Task: estimate the r2SCAN+U result for Mg₂MnF₆ (P-31m).
Answer: formation energy -3.53 eV per atom

Task: estimate the hybrid DFT (HSE06) result for tin dioxide (P3₁21).
Answer: electronic permittivity 2.96, lowest optical vibration at Γ 97 cm⁻¹ and highest vibration at Γ, with the longitudinal shift 855 cm⁻¹
When SnO2 (rutile, P42/mnm) is measured, the electronic permittivity is 3.9.

Task: estimate the DFT (r2SCAN) result for europium thiosilicate (P2₁/m).
Answer: other spins edge below the valence band top 2.49 eV and other spins edge above the conduction band bottom 0.48 eV

Q: What does DFT (r2SCAN) give for Mg13GeO12 (P63/mmc)?
A: The least plasma energy over polarisations is 0.01 eV, the ratio of the second-greatest to the greatest of the three principal plasma energies is 1, the share of sunlight that a flat surface absorbs is 63 %, the transmittance of daylight through a film 200 nm thick is 9 %, the plasmonic quality −ε1/ε2 at 555 nm is 0.00 and the reflectance at 555 nm is 24 %.

Q: What does DFT-PBEsol give for Sc2O3 (P63/mmc) (on the lattice of Ga2O3)?
A: The elastic constant C33 is 428.4 GPa, the elastic constant C44 is 65.96 GPa, the Poisson's ratio (Hill average) is 0.406, the longitudinal speed of sound in a polycrystal is 9.625 km/s, the transverse speed of sound in a polycrystal is 3.836 km/s and the elastic Debye temperature is 595.5 K.
When Sc2O3 (Ia-3) is measured, the transverse speed of sound is 4.8 km/s (at room temperature, by ultrasonic pulse-echo, on a polycrystal). When unstrained Sc2O3 (Ia-3) is measured, the Poisson's ratio is 0.288 (polycrystal, 99.8% dense, ultrasonic pulse-echo) and the longitudinal speed of sound is 8.803 km/s (polycrystal, 99.8% dense, ultrasonic pulse-echo).

Task: estimate the r2SCAN+rVV10 result for Ga₂TeSeS (Cc).
Answer: elastic constant (C46) -1.0 GPa

Q: What does r2SCAN+rVV10 give for NaBiIn2Cl6 (P21/c)?
A: The field gradient Vzz (Na) is 0.22 ×10²¹ V/m², the field gradient's asymmetry (Na) is 0.64, the quadrupole coupling size (Na) is 0.550 MHz, the highest NQR line (Na) is 0.293 MHz, the field gradient Vzz (Bi) is 3.53 ×10²¹ V/m² and the field gradient's asymmetry (Bi) is 0.71.

Task: estimate the DFT (r2SCAN) result for thorium oxytelluride (P4/nmm).
Answer: formation energy -2.90 eV per atom

Q: What does hybrid DFT (HSE06) give for Nb₅Mn₄Ru(110) surface (P4/mmm) (d_slab = 6.5 Å)?
A: The calculated band gap is 0.00 eV.

Q: What does r2SCAN shifted to the HSE06 gap give for Ca₂VO₄Cl (Pbcm)?
A: The refractive index at long wavelengths is 1.88, the electronic permittivity is 3.55, the refractive index at 589 nm is 1.92, the birefringence at long wavelengths is 0.043, the birefringence at 589 nm is 0.046 and the Abbe number is 32.

Q: What does r2SCAN with HSE06 band edges give for Y on Nb's site in tetragonal YNbO4 (I41/a) (remark: further charges may be stable)?
A: The transition level above valence band (+1/-1) is 1.05 eV and the transition level below conduction band (+1/-1) is 4.40 eV.

Q: What does r2SCAN with HSE06 band edges give for yttrium-site magnesium in yttrium scandate (P6₃cm) (Wyckoff position 4b at (1/3, 2/3, 0.04)) (remark: further charges may be stable)?
A: The transition level above valence band (0/-1) is 1.02 eV and the transition level below conduction band (0/-1) is 3.85 eV.

Q: What does DFT (r2SCAN) give for YGeN2 (Pmm2)?
A: The formation energy is -0.92 eV per atom.

Q: What does r2SCAN with spin–orbit coupling give for CaZnAsI (R-3m)?
A: The r2SCAN gap with the coupling is 0.95 eV.

Q: What does r2SCAN with HSE06 band edges give for a sulfur vacancy in Ag₂GaAlS₄ (I-4)?
A: The transition level above valence band (+2/0) is 0.80 eV, the transition level below conduction band (+2/0) is 1.90 eV, the transition level above valence band (0/-1) is 2.16 eV, the transition level below conduction band (0/-1) is 0.55 eV, the transition level above valence band (-1/-2) is 2.70 eV and the transition level below conduction band (-1/-2) is 0.01 eV.

Q: What does DFT (r2SCAN) give for Co₄Ni₄Pt₅ (I4/m)?
A: The sizes of spin moments (with spin-orbit coupling, Co) is 2.14 μB, the sizes of spin moments (with spin-orbit coupling, Ni) is 0.84 μB, the sizes of spin moments (with spin-orbit coupling, Pt) is 0.37 μB and the net spin moment (with spin-orbit coupling) is 12.93 μB per formula unit.

Q: What does hybrid DFT (HSE06) give for Ba₂MnO₃ (Immm) (constrained to the Sr₂MnO₃ lattice)?
A: The calculated band gap is 0.00 eV.

Task: estimate the r2SCAN with spin–orbit coupling result for free carriers (electrons) in SrAg₂SnSe₄ (I222) (remark: The undoped crystal's own electrons and holes change the coefficient by 10 μV/K or more up to 10¹⁹ per cm³ at 600 K and up to 10¹⁹ at 900 K, and the second set's often at heavier doping and lower temperature too. Those values hang on the gap, and on giving electrons and holes the same relaxation time. r2SCAN usually makes a gap too narrow. HSE06 gives these bands a gap of 0.62 eV).
Answer: Seebeck coefficient at 600 K (doping 1e+18 per cm³) -89 μV/K, Seebeck coefficient at 600 K (doping 1e+19 per cm³) -214 μV/K, Seebeck coefficient at 600 K (doping 1e+20 per cm³) -104 μV/K and Seebeck coefficient at 600 K (doping 1e+21 per cm³) -82 μV/K

Q: What does DFT (r2SCAN) give for Gd₆BiO₁₂ (R-3) (temperature: 300 K) (remark: metallic, and in good metals electrons carry most of the heat; the lattice part leaves out scattering by electrons, so may be too high)?
A: The lattice thermal conductivity within one 100 nm grain (a) is 3.5 W/(m K), the lattice thermal conductivity within one 100 nm grain (b) is 3.5 W/(m K) and the lattice thermal conductivity within one 100 nm grain (c) is 3.9 W/(m K).

Q: What does r2SCAN+U give for HgPu(PO4)2 (C2/m)?
A: The calculated band gap is 1.67 eV.

Task: estimate the DFT (r2SCAN) result for Cs₃B₆H₁₂S₄Br (P6₃mc).
Answer: largest shear thickness coupling k2 1.6 %, largest clamped film e31f 0.09 C/m² and largest harvesting figure 0.15 GPa

Task: estimate the r2SCAN with spin–orbit coupling result for YCo₂SiP (I4mm).
Answer: orbital moments (spins along c, Co) 0.022 μB

Task: estimate the LDA+SOC result for the (010) surface of URuB4 (Cmmm) (4.7 Å film).
Answer: work function 3.62 eV

Task: estimate the DFT (r2SCAN) result for monoclinic thulium niobate.
Answer: highest polar longitudinal frequency 846 cm-1

Q: What does DFT (r2SCAN) give for Ca₂PbOsO₆ (R3)?
A: The volume is 14.4 Å³ per atom.

Q: What does DFT (r2SCAN) give for the (100) surface of La7Cu16InO32 (C2)?
A: The surface energy is 1.19 J/m².

Task: estimate the DFT (r2SCAN) result for RbTaSi₃O₉ (P-6c2).
Answer: energy above hull 0.0 meV/atom, cohesive energy 6.47 eV/atom, density 4.09 g/cm³ and formation energy with spin-orbit coupling -3.018 eV/atom

Task: estimate the r2SCAN with HSE06 band edges result for N on O's site in Ba2ZrTiO6 (Fm-3m) (in the growth that favours it most).
Answer: formation energy with Fermi level at valence band top (charge +3) -1.75 eV, formation energy with Fermi level at valence band top (charge +2) -0.61 eV, formation energy with Fermi level at valence band top (charge 0) 2.25 eV and formation energy with Fermi level at valence band top (charge -1) 3.93 eV

Task: estimate the rigid-ion Morse (force field) result for dicalcium silicate (I4/mmm) (P = 16 GPa).
Answer: shear modulus (Hill average) 93.75 GPa, Young's modulus (Hill average) 250.6 GPa, elastic constant C11 348.0 GPa, elastic constant C12 209.6 GPa, elastic constant C13 200.1 GPa and elastic constant C33 381.3 GPa
Experiment gives Ca2SiO4 (phase not stated) at ambient pressure a Young's modulus of 140 GPa.

Task: estimate the PET-OMat-S (machine-learned potential) result for Co₃PtCu₃ (Imm2) (remark: without LO-TO splitting).
Answer: highest zone-center phonon 256 cm⁻¹

Q: What does DFT (r2SCAN) give for Ti6FeZn2 (P-62m)?
A: The formation energy is -0.09 eV per atom.

Q: What does HSE06 with spin–orbit coupling give for AgRhSe₂ (R-3m)?
A: The undoped conductivity over relaxation time (a, 600 K) is 0.0096 ×10¹⁸ per Ω m s, the undoped conductivity over relaxation time (a, 900 K) is 0.18 ×10¹⁸ per Ω m s, the undoped conductivity over relaxation time (c, 600 K) is 0.011 ×10¹⁸ per Ω m s and the undoped conductivity over relaxation time (c, 900 K) is 0.19 ×10¹⁸ per Ω m s.